tetragonal Al2GeS (I-42d) | HSE06 | average volume per atom 21.9 Å³/atom
tetragonal K4Ca4BiAs3 (potassium calcium bismuth arsenide) (I4mm) | r2SCAN | average volume per atom 35.3 Å³/atom
orthorhombic Sr2PdGe (strontium palladium germanide) (Amm2) | r2SCAN | average volume per atom 29.0 Å³/atom
orthorhombic MgSc2HfTe6 (magnesium scandium hafnium telluride) (Fdd2) | r²SCAN+rVV10 | average volume per atom 29.6 Å³/atom
orthorhombic AsRb3S3Te (Pnma) | HSE06 | average volume per atom 36.6 Å³/atom
tetragonal Sc-Pt-Sn compound Sc5Pt4Sn (P4/mmm) | PET-OMat-S (machine-learned potential) | average volume per atom 19.1 Å³/atom
orthorhombic AgO6P2 (Cmcm) | r2SCAN | average volume per atom 12.6 Å³/atom
orthorhombic RuIrO4 (ruthenium iridium oxide) (Cmmm) | r2SCAN | average volume per atom 10.5 Å³/atom
tetragonal AsSeU (P4/nmm) | PBEsol | average volume per atom 20.9 Å³/atom; vs measured: volume 22.11 Å³/atom (diffraction)
monoclinic AsCu3F6O2 (C2/m) | r²SCAN+U+rVV10 | average volume per atom 13.2 Å³/atom
monoclinic Ag3Cl2F6U (C2/m) | r²SCAN+U | average volume per atom 19.7 Å³/atom
Sb2Ti4O11 (C2/m) | CAM-B3LYP | average volume per atom 12.1 Å³/atom
monoclinic Br2I2K2Sn (C2/m) | r²SCAN+rVV10 | average volume per atom 39.3 Å³/atom
monoclinic Ag-Cu-In compound Ag2Cu3In (Cm) | SevenNet-l3i5 (machine-learned potential) | average volume per atom 15.6 Å³/atom
cubic Y-Cu-Ga compound Y2CuGa (Fm-3m) | r2SCAN | average volume per atom 22.0 Å³/atom
monoclinic Sc-Co-Zn compound ScCo3Zn9 (C2/m) | r2SCAN | average volume per atom 13.8 Å³/atom